Computed values

Formula  Symmetry  System  Theory  Result  lab value
trigonal PGO  P3  -  PBE0  V/N 17.6 A^3/atom  volume = 16.95 Å³/atom (298 K, diffraction)
tetragonal cadmium carbodiimide  I-42d  -  DFT (r2SCAN)  minimum optical phonon frequency ω_min at the Γ point (imaginary modes negative) 24.89 cm-1; ε∞ (isotropic average) 3.297; directionally averaged long-wavelength refractive index 1.816; refractive index difference ne − no 0.383  -
tetragonal CaCoPtGe2  I-4m2  -  DFT (r2SCAN)  largest local spin moment inside an integration sphere 1.43 μ_B  -
trigonal CoPdTeO6  P-31c  -  r2SCAN+U  modulus of rigidity 70.6 GPa; modulus of elasticity 183 GPa; Poisson's ratio ν 0.29; crystal density 6.45 g/cm^3; B 137 GPa; universal anisotropy factor AU 0.75  -
tetragonal Pt2MnAl  P4/mmm  -  DFT (r2SCAN)  color coordinate L* 73; redness (a*) 7; b* coordinate in CIELAB colour space 2; CIELAB chroma 7  -
tetragonal V2FeNi  P4/mmm  -  DFT (r2SCAN)  plasma frequency ωp 5.04 eV; square root of the mean-square Fermi velocity 3.45 ×10⁵ m/s; bulk resistivity × electron mean free path 7.21 ×10⁻¹⁶ Ω m²; lowest Drude plasma frequency 4.90 eV; ωp,max 5.31 eV; ρλ product along the best axis 6.29 ×10⁻¹⁶ Ω m²  -
orthorhombic copper zinc silicon selenide  Pmn2_1  Li_Zn  hybrid DFT (HSE06)  acceptor level (-/0) above Ev 0.07 eV; acceptor level (-/0) below Ec 1.68 eV  -
RbBe2B2O4(BO3)  Pmn21  -  DFT (r2SCAN)  ΔE_hull 18 meV/atom; cohesive energy per atom 6.29 eV atom⁻¹; crystal density 2.75 g/cm^3  -